Calculated properties

When Au₈Pt₄Ca in I4/mmm is calculated with DFT-r2SCAN, the imaginary dielectric function ε2 (interband only) at 0.5 eV is 79, the imaginary dielectric function ε2 (interband only) at 0.75 eV is 55, the imaginary dielectric function ε2 (interband only) at 1 eV is 34, the imaginary dielectric function ε2 (interband only) at 1.25 eV is 22, the imaginary dielectric function ε2 (interband only) at 1.5 eV is 19 and the imaginary dielectric function ε2 (interband only) at 2 eV is 15. We ran DFT-r2SCAN on IrNbTi₄ in C2/m and found that its density of states at the Fermi energy including spin-orbit interaction is 1.05 per eV per atom and its cohesive energy including spin-orbit coupling is 5.61 eV per atom. We ran LAK on GaYBa₂Te₅ in Cmc2₁ and found that its average volume per atom is 38.3 Å3/atom. Measurements on GaYBa2Te5 (Cmc21) find a volume of 34.73 Å³/atom (153 K, diffraction). We ran DFT-HSE06 on Ni₅Se₄O₁₂Cl₂ in P1̄ and found that its maximum magnitude of the atomic-sphere moment μ(Ni) is 1.71 μB. When IrGaYO₆ in P3̄1c is calculated with DFT-r2SCAN, the ΔE_hull is 34 meV/atom, the cohesive energy Ec is 5.43 eV per atom, the mass density is 6.79 g cm⁻³ and the formation energy E_f calculated with spin–orbit coupling (SOC) is -1.985 eV per atom. When Al on Mg's site in MgGeAs2 in I-42d (in the growth that favours it most) is calculated with r2SCAN with HSE06 band edges (remark: further charges may be stable), the formation energy ΔEf with the Fermi level at the center of the bandgap is 0.46 eV. When RhBa₆Se₂I₃ in C2/m is calculated with DFT-HSE06, the theoretical band gap is 0.00 eV. We ran HSE06 + SOC on electrons in KLaO2 in R-3m and found that its thermopower at 600 K for a doping level of 1e+18 cm⁻³ is -653 μV K⁻¹, its thermopower at 600 K for a doping level of 1e+19 cm⁻³ is -455 μV K⁻¹, its thermopower at 600 K for a doping level of 1e+20 cm⁻³ is -261 μV K⁻¹ and its thermopower at 600 K for a doping level of 1e+21 cm⁻³ is -101 μV K⁻¹. We ran DFT-r2SCAN on Ni2AuSi4 in R-3m and found that its real part of the relative permittivity at 633 nm is 8.3 and its imaginary relative permittivity (2nk) at 633 nm is 17. We ran r2SCAN+rVV10 on AuHg₂KBr₈ in P1̄ and found that its theoretical band gap is 1.41 eV. We ran DFT-r2SCAN on Au₆AgMg in P6̄m2 and found that its imaginary dielectric function ε2 (interband only) at 3 eV is 5.9 and its imaginary dielectric function ε2 (interband only) at 5 eV is 4.3. We ran DFT-r2SCAN on Ru₄CaB₄ in P4₂/n and found that its compression modulus is 227 GPa. We ran DFT-r2SCAN on Y2ScAlO6 in P21/c and found that its Y RMS displacement per axis at 298 K is 0.065 Å, its Sc RMS displacement per axis at 298 K is 0.059 Å, its Al RMS displacement per axis at 298 K is 0.059 Å and its O RMS displacement per axis at 298 K is 0.072 Å. We ran DFT-PBEsol on SrSnSSe in Pmm2 and found that its heat of formation is -1.28 eV per atom. When C₁₂H₂₄CdCl₆N₄O₂ in P1̄ is calculated with r2SCAN+rVV10, the B/G is 2.83, the P-wave velocity VP is 3.96 km s⁻¹, the transverse wave speed cT is 1.94 km s⁻¹, the average elastic wave velocity vm is 2.18 km s⁻¹, the Debye temperature TD is 297 K and the minimum lattice thermal conductivity is 0.92 W/m·K. When Cr₂HoSi₂ in I4/mmm is calculated with DFT-r2SCAN, the total magnetic moment without the 4f contribution is 0.00 μB per formula unit.